Simulation summary

GGA-PBEsol gives MoSiC2 (P-4m2) a formation energy of 0.42 eV/atom. r²SCAN gives 1T-LiVS2 a formation energy of -1.37 eV/atom. GGA-PBE predicts that tetragonal OsO2 (P4_2/mnm, No. 136) (-4.5% isotropic strain within the (110) plane) has a mean atomic volume of 10.3 Å³/atom. Experimentally, unstrained OsO2 (P42/mnm) has a volume of 10.75 Å³/atom (diffraction). GGA-PBE predicts that Mg2Cu3Zn (R-3m) (wavelength: 633, thickness: 10) has a smallest principal value of ħω_p of 7.18 eV, a reflectance (633 nm) of 77 %, a negative of the ratio of the real to the imaginary part of the permittivity at 633 nm of 1.48, a L* value of 87, an a* (+ red, − green) of 3 and a b* value of 11. r²SCAN+rVV10 gives orthorhombic In4Se3 (Pnnm, No. 58) a bulk modulus K of 34 GPa. r²SCAN gives tetragonal Ba2HfSe4 (I4/mmm, No. 139) a crystallographic density Dx of 5.84 g cm⁻³ and an atomisation energy per atom of 4.97 eV/atom. GGA-PBEsol gives rock-salt CaSe (Fm-3m) (-3% biaxial strain in the (001) plane) a crystallographic density Dx of 4.120 g cm⁻³, an average distance from each atom to its closest neighbor of 2.846 Å, a shortest center-to-vertex distance in the Se coordination polyhedron of 2.846 Å, a first-shell Se bond distance (max.) of 2.962 Å and a relative change in the (001) interplanar spacing of 0.979 %. In the lab, unstrained CaSe (Fm-3m) shows a density of 3.82 g/cm³. rev-vdW-DF2 predicts that TaMoSe (P4/nmm) has a formation energy of -0.34 eV/atom. r²SCAN predicts that double perovskite Pb2MgTeO6 (R-3, No. 148) has an ε∞ of 5.07, a lowest optic-mode frequency ω_opt,min of -28 1/cm and a highest zone-centre vibrational frequency including the LO shift of 746 1/cm. r²SCAN predicts that CoNi5Rh (Cm) has a formation energy of 0.00 eV/atom. r²SCAN gives orthorhombic Mg2CuCd2P3 (Imm2, No. 44) a crystallographic density Dx of 4.37 g cm⁻³ and an atomisation energy per atom of 2.81 eV/atom. PBEsol on HSE06 bands with spin–orbit coupling gives β-Mg2Si (-1.6% [111] uniaxial strain) an electron mobility averaged over all directions at 300 K of 504.2 cm2/V·s, a μn (∥ stress, 300 K) of 332.8 cm2/V·s, a mean transverse electron mobility (⊥ to the loading axis, 300 K) of 589.9 cm2/V·s, a directionally averaged hole mobility at 300 K of 224.3 cm2/V·s, a hole mobility parallel to the applied stress at 300 K of 481.2 cm2/V·s and a μp (⊥ stress, avg., 300 K) of 95.81 cm2/V·s. As measured, unstrained Mg2Si (antifluorite, Fm-3m) has an electron mobility of 400 cm²/(V s) and a hole mobility of 70 cm²/(V s) (298 K).